Simulation summary

formula & space group & case & method & remark & result & experiment \\
\hline
TiGe2TeF6 & Amm2, #38 & - & the Bethe-Salpeter equation (on r2SCAN's bands) & - & lowest singlet exciton binding energy from the Bethe–Salpeter equation 0.347 eV; E(S_1) − E(T_1) 8.0 meV & - \\
HfPtS2Se2 & Pm & sheet, 1 layer & PBE+D3(BJ) & doubtful & surface electron affinity 4.72 eV & - \\
BaCaZrTiO6 & F-43m, #216 & - & mBJ & doubtful & hole eff. mass (directional harmonic avg.) 1.394 m_e & - \\
SrFe2N3 & Cmc21, #36 & double counting: following, kelvin: 600 & PBEsol+DMFT at 600 K, paramagnetic & - & DMFT gap in the paramagnetic phase 0.0 eV; largest persistent on-site moment along one axis in the paramagnetic DMFT solution 3.5 Bohr magnetons; largest instantaneous local magnetic moment along one axis from DMFT 3.68 Bohr magnetons & - \\
gallium(II) selenide & P-6m2, #187 & two-dimensional structure, 4-layer-thick film & HSE06@PBE & - & calculated energy gap 1.80 eV & GaSe (single tetralayer (Se-Ga-Ga-Se), P-6m2): optical gap 3.3 eV (monolayer, cathodoluminescence) \\
ScAl2GaN4 & R-3m & - & DFT-PBEsol & without LO-TO splitting & highest phonon wavenumber at q = 0 (without LO–TO splitting) 757 cm-1 & - \\
Na9H4F5 & P2/m, #10 & - & HSE06+D3 & - & E_f -1.76 eV per atom & - \\
bismuth nickel manganese oxide & P21/c, #14 & - & DFT-r2SCAN & - & magnetic moment 0.50 Bohr magnetons per atom & Bi2NiMnO6 (monoclinic double perovskite, C2): saturation moment per atom 0.41 μB (ceramic, 5 K, magnetic hysteresis loop) \\
CsCl-type ruthenium aluminide & - & +2.4% (001) biaxial strain & DFT-PBEsol & - & lowest zone-centre optic mode frequency (negative when imaginary) 298.9 cm-1; basal-plane ρ_e-ph at 300 K 7.549 μΩ·cm; ρ_c (phonon-limited, 300 K) 7.086 μΩ·cm; λ_ep 0.385; electron MFP at 300 K 8.200 nm & unstrained RuAl (Pm-3m): resistivity 14.3 μΩ cm (polycrystal, 300 K, van der Pauw) \\
Li2RhAl & F-43m, #216 & - & DFT-r2SCAN & - & E_f -0.48 eV per atom & - \\
Zn2(NH2)F3 & Pc, #7 & - & r2SCAN+rVV10 & - & magnetic moment 0.00 Bohr magnetons per atom & - \\
TcNi3Ge4 & Pm, #6 & - & DFT-r2SCAN & - & E_f -0.21 eV per atom & - \\
NaCo2O4 & Pmmn, #59 & double counting: following, kelvin: 600 & PBEsol+DMFT at 600 K, paramagnetic & - & DMFT gap in the paramagnetic phase 0.0 eV; mass enhancement m*/m from DFT+DMFT 1.8; largest persistent on-site moment along one axis in the paramagnetic DMFT solution 0.5 Bohr magnetons; largest instantaneous local magnetic moment along one axis from DMFT 1.35 Bohr magnetons & - \\
HfSnSeS2 & Pnma, #62 & - & r2SCAN+rVV10 & - & density ρ 5.95 g/cc; formation energy with respect to competing phases 19 meV atom⁻¹; energy of cohesion 5.06 eV per atom & - \\
Mn3FeGaS6 & P63, #173 & - & DFT-r2SCAN & - & magnetic moment 0.00 Bohr magnetons per atom & - \\
YScTa2O8 & P1 & - & DFT-PBEsol & - & total (electronic + ionic) dielectric constant 23.2 & - \\
cobalt(III) fluoride & Pbam, #55 & - & r2SCAN+U fit to orders, Monte Carlo & - & Néel temperature T_N from a fit to the energies of magnetic orderings 531 K & CoF3 (rhombohedral): Néel temperature 460 K (G-type) \\
CuGaO2, doped with 10^19.6 cm⁻³ Mg, grown at 600 °C with anion share 0.6 and copper share 1 & - & - & our DFT code (r2SCAN) & - & decimal logarithm of the hole number density per cubic centimetre 18.89; acceptor level above the valence band maximum 0.452 eV; supersaturation of the dopant -0.668 eV & - \\
CaLuRh3Si & R-3m, #166 & - & DFT-r2SCAN & - & density ρ 9.09 g/cc; formation energy with respect to competing phases 2 meV atom⁻¹; energy of cohesion 5.45 eV per atom; electronic density of states at the Fermi level N(E_F) 0.47 per eV per atom & - \\
MnSn2F6 & Ccc2, #37 & - & a switching path (energies and Berry phases in r2SCAN) & - & ideal polarisation reversal field 9.3 MV/cm & - \\
hcp elemental silver & - & at p = 4.5 GPa & PET-OMat-S (machine-learned potential) & - & lowest zone-centre optic mode frequency (negative when imaginary) 72.06 cm-1 & - \\
Rb4Pb3Sn & P-43n & - & r2SCAN+rVV10 & - & E_f -0.35 eV per atom & - \\
Na2GeSi & C2/c, #15 & - & DFT-r2SCAN & - & magnetic moment 0.00 Bohr magnetons per atom & - \\
CsNiClF2 & Ama2, #40 & - & r2SCAN+U+rVV10 & - & density ρ 4.18 g/cc; formation energy with respect to competing phases 58 meV atom⁻¹ & - \\
3-fold V_O beside the dopant in Si-doped HfO2 (6 nm) on SiO2 (3 nm) & - & - & VASP (PBEsol, Makov-Payne) & - & E_B 0.855 eV; memory window ΔV_th 4.31 V; log10 of the retention time in seconds 6.20; log₁₀ of the erasing time in s -0.376 & - \\
Cs2Ba(O2)2 & Ibam & - & DFT-HSE06 & - & calculated smallest valence-to-conduction band separation at the same k-point 4.35 eV & - \\
InHfTaO6 & P-1, #2 & - & r2SCANh & - & magnetic moment 0.00 Bohr magnetons per atom & - \\
Y3CF5 & P-62m, #189 & at p = 4 GPa & HSE06@PBE & - & calculated minimum direct band gap 2.087 eV & - \\
MgZnSSe & P3m1, #156 & -0.5% (0001) biaxial strain & DFT-PBEsol & - & incompressibility 61 GPa & - \\
cadmium tetraphosphide & P21/c, #14 & - & DFT-r2SCAN & - & density ρ 3.79 g/cc; energy of cohesion 3.06 eV per atom & density 3.9 g/cm³ (monoclinic) \\
CsLaCdSe3 & Cmcm, #63 & neutral V_Cd, under cadmium-rich conditions & r2SCAN+rVV10 & - & E_form 2.89 eV & - \\
Sr2AgS2I2 & I4/mmm & - & r2SCAN+rVV10 & - & magnetic moment 0.00 Bohr magnetons per atom & - \\